{"formula": "Rh4La2LiAs3", "sg": "P-4m2, #115", "xc": "r²SCAN", "nearest-neighbour bond length d(Rh–As) [angstrom]": 2.42, "nearest-neighbour bond length d(Li–Rh) [angstrom]": 2.51, "nearest-neighbour bond length d(La–Rh) [angstrom]": 3.15}
{"formula": "Ca3Ce2PuP6", "sg": "C2/m", "xc": "r2SCAN shifted to the HSE06 gap", "refractive index n (λ → ∞)": 3.76, "ε∞": 14.1, "589 nm refractive index": 3.25, "birefringence Δn at long wavelengths": 0.536, "optical birefringence at 589 nm": 0.518, "direct-transition absorption onset at α = 1 × 10⁴ cm⁻¹ [eV]": 1.01}
{"formula": "Ni3Sr4C5", "sg": "C2/m, #12", "xc": "r²SCAN", "elastic constant C11 [GPa]": 118, "elastic constant C12 [GPa]": 33.4, "elastic constant C13 [GPa]": 81.8, "elastic constant C22 [GPa]": 138, "elastic constant C23 [GPa]": 40.4, "elastic constant C33 [GPa]": 103}
{"formula": "beta-gallium oxide", "sg": "C2/m, #12", "xc": "PBEsol", "remark": "without LO-TO splitting", "highest phonon wavenumber at q = 0 (without LO–TO splitting) [cm⁻¹]": 733, "observed": "highest zone-centre phonon 767 cm⁻¹ (at room temperature, by Raman scattering, on a single crystal)"}
{"formula": "SnTi3N", "sg": "Cmcm, #63", "xc": "r²SCAN", "calculated energy gap [eV]": 0.00}
{"formula": "NiB(111) deposited on LaCuO2(01-12), fit 2", "xc": "r2SCAN+rVV10", "minimum atom–atom distance between film and substrate [angstrom]": 1.35, "interfacial dipole shift [eV]": 0.855}
{"formula": "AlDyCO", "sg": "R-3m, #166", "xc": "r2SCAN+rVV10", "ρ [g/cm^3]": 6.95, "formation energy with respect to competing phases [meV/atom]": 49}
{"formula": "SrHAsO4", "sg": "P2/c", "xc": "r²SCAN", "electron m* at 15° relative to [101] [mₑ]": 0.43, "electron mass parallel to the b-axis [mₑ]": 0.48, "electron m* at 3° relative to [10−1] [mₑ]": 0.51}
{"formula": "P63/mmc Ru2B3(10-12) on P21/c Bi2O3(010)", "xc": "r2SCAN+rVV10", "remark": "this method failed a lab check: work of separation", "ideal work of separation (W_sep) [J m-2]": 1.42}
{"formula": "Ru3Hf2Si4", "sg": "C2/c, #15", "xc": "r²SCAN", "nearest-neighbour bond length d(Ru–Si) [angstrom]": 2.35, "nearest-neighbour bond length d(Hf–Si) [angstrom]": 2.68}
{"formula": "Al2ZnGeN4", "sg": "I-42m, #121", "xc": "r²SCAN", "bulk elastic modulus [GPa]": 200}
{"formula": "4H-AlN", "sg": "P63mc", "case": "Al on N's site, site 2a at 0 0 0.31", "xc": "HSE06", "remark": "further charges may be stable", "transition level (+4/+3) above Ev [eV]": 2.24, "transition level (+4/+3) below Ec [eV]": 3.07, "triple donor level (+3/+2) above Ev [eV]": 2.82, "triple donor level (+3/+2) below Ec [eV]": 2.48, "double donor level (+2/+1) above Ev [eV]": 3.13, "double donor level (+2/+1) below Ec [eV]": 2.17}
{"formula": "AlScCO", "sg": "R-3m, #166", "xc": "r²SCAN", "1D u_rms(Sc) at 298 K [angstrom]": 0.076, "1D u_rms(Al) at 298 K [angstrom]": 0.059, "1D u_rms(C) at 298 K [angstrom]": 0.065, "1D u_rms(O) at 298 K [angstrom]": 0.072}
{"formula": "C8H10Br2N6Zn", "sg": "P-1, #2", "xc": "r2SCAN+rVV10", "electron m* (∥ a) [mₑ]": 1.9, "electron effective mass m* along a direction tilted 10° from the reciprocal axis b* [mₑ]": 40}
{"formula": "Sc4Bi2PSe", "sg": "P2/m", "xc": "r²SCAN", "resistivity–mean free path product along the worst axis [×10⁻¹⁶ Ω m²]": 31.6}
{"formula": "Ti4Ba3O9", "sg": "C2, #5", "xc": "r2SCAN+U", "Weiss temperature [K]": 48}
{"formula": "L12 Pt3Cr", "xc": "LDA", "electronic density of states near the Fermi level (within about 0.4 eV) [states/eV per atom]": 1.061, "spin polarisation in the vicinity of the Fermi level [%]": 59.51, "largest on-site spin moment [μB]": 2.390, "magnetocrystalline anisotropy per atom (positive favours an easy axis over an easy plane) [meV/atom]": 0.000, "MAE density (easy axis if positive) [MJ/m³]": 0.000, "mL (most magnetic element) [μB]": 0.148, "observed": "ordered moment 2.88 μB (for Cr, polarized neutron diffraction)"}
{"formula": "MoCrF6", "sg": "R-3, #148", "xc": "r2SCAN+U", "F_vib(50 K) [meV/atom]": 58, "F_vib(100 K) [meV/atom]": 56, "F_vib(200 K) [meV/atom]": 46, "F_vib(298 K) [meV/atom]": 28, "F_vib(600 K) [meV/atom]": -65, "F_vib(1000 K) [meV/atom]": -246}
{"formula": "TiGe2(111) deposited on HgCdTe2(100) [zincblende (110)]", "xc": "r2SCAN+rVV10", "minimum atom–atom distance between film and substrate [angstrom]": 2.54, "interfacial dipole shift [eV]": -0.16}
{"formula": "PbMgCa(210) surface", "sg": "Pnma, #62", "xc": "r2SCAN+rVV10", "γ_surf [J m-2]": 0.83}
{"formula": "In2Ba3As2P2", "sg": "Cm, #8", "case": "-0.75% biaxial strain in the (001) plane", "xc": "PBEsol", "mean atomic volume [Å^3/atom]": 29.1}
{"formula": "ZrK2I2Cl4", "sg": "I4/mmm, #139", "xc": "r2SCAN+rVV10", "nearest-neighbour bond length d(Zr–Cl) [angstrom]": 2.45, "nearest-neighbour bond length d(Zr–I) [angstrom]": 2.89, "nearest-neighbour bond length d(K–I) [angstrom]": 3.62}
{"formula": "ordered CdTe0.2S0.8", "sg": "R3m, #160", "case": "at 300 K", "xc": "r2SCAN+rVV10", "median group velocity of heat-carrying phonons along the direction of lowest thermal conductivity [km/s]": 1.1, "median τph (heat carriers, lowest-κ direction) [ps]": 46}
{"formula": "Th2N2Po", "sg": "I4/mmm, #139", "xc": "r2SCAN shifted to the HSE06 gap + SOC", "real part of the refractive index at 589 nm with the electric field perpendicular to c": 3.66, "refractive index nc at 589 nm": 3.26}